Calculated properties

MnZrCl6 [R3, No. 146]
functional: r2SCAN+U
atomic volume: 27.6 Å³/atom

IrRh [P4/mmm, No. 123]
functional: BLYP
atomic volume: 15.0 Å³/atom

Hf2Ge [I4/mcm, No. 140], (001) plane strained biaxially by +1.2%
functional: r2SCAN
atomic volume: 19.5 Å³/atom

WAlN2 [P3m1, No. 156]
functional: r2SCAN
atomic volume: 11.1 Å³/atom

PbAc2I2 [R-3m, No. 166]
functional: vdW-DF3-opt2
atomic volume: 43.5 Å³/atom

Ta3Fe2Si3 [Cmcm, No. 63]
functional: r2SCAN
atomic volume: 13.7 Å³/atom

hexagonal MnNiGa
functional: PBE
atomic volume: 12.8 Å³/atom

BaCaHf2O6 [P4/mmm, No. 123], at a pressure of 9 GPa
functional: PET-OMAD-S (machine-learned potential)
atomic volume: 13.2 Å³/atom

HfTiN2 [P4/nmm, No. 129], m/n superlattice, m = 2, n = 2
functional: PBE
atomic volume: 10.8 Å³/atom

w-boron nitride, (10-10) plane strained biaxially by -2%
functional: PBEsol
atomic volume: 5.7 Å³/atom
measured: unstrained BN (F-43m): volume 5.91 Å³/atom (diffraction)

MgO [Fm-3m], -1.6% uniaxial strain along [001]
functional: PBEsol
atomic volume: 9.2 Å³/atom
measured: unstrained MgO (Fm-3m): volume 9.35 Å³/atom (300 K, diffraction)

copper
functional: PBE
atomic volume: 12.0 Å³/atom
measured: volume 11.58 Å³/atom (diffraction)

K2TeOF4 [C2/c, No. 15]
functional: r2SCAN
atomic volume: 17.7 Å³/atom
measured: K2TeOF4 (Cmcm): volume 17.95 Å³/atom (diffraction)

Ca2Mg2ZrN4 [R-3m, No. 166]
functional: PBEsol
atomic volume: 12.9 Å³/atom

In2Te2Se [Cc, No. 9]
functional: r2SCAN
atomic volume: 35.3 Å³/atom

alpha-tin [Fd-3m, No. 227]
functional: PBEsol
atomic volume: 35.0 Å³/atom
measured: volume 34.19 Å³/atom (diffraction)

LaLuF6 [Pmc2_1, No. 26]
functional: r2SCAN
atomic volume: 13.2 Å³/atom

antifluorite Na2Se [Fm-3m]
functional: AM05
atomic volume: 26.4 Å³/atom
measured: volume 26.31 Å³/atom (diffraction)

ScAlH6 [R-3, No. 148]
functional: r2SCAN
atomic volume: 9.6 Å³/atom

Mn4SnSb3 [P-6m2, No. 187]
functional: r2SCAN
atomic volume: 21.4 Å³/atom

cadmium cyanamide [R-3m, No. 166], at a pressure of 20 GPa
functional: PET-MAD-S 1.6 (machine-learned potential)
atomic volume: 11.2 Å³/atom
measured: CdCN2 (R-3m) at ambient pressure: volume 13.10 Å³/atom (diffraction)

indium phosphide, at a pressure of 6 GPa
functional: LDA
atomic volume: 23.1 Å³/atom
measured: InP (F-43m) at ambient pressure: volume 25.03 Å³/atom (diffraction)

La3S3Cl [R3c, No. 161]
functional: r2SCAN
atomic volume: 24.9 Å³/atom

NdRu2SiC [Cmcm, No. 63]
functional: PBE
atomic volume: 15.8 Å³/atom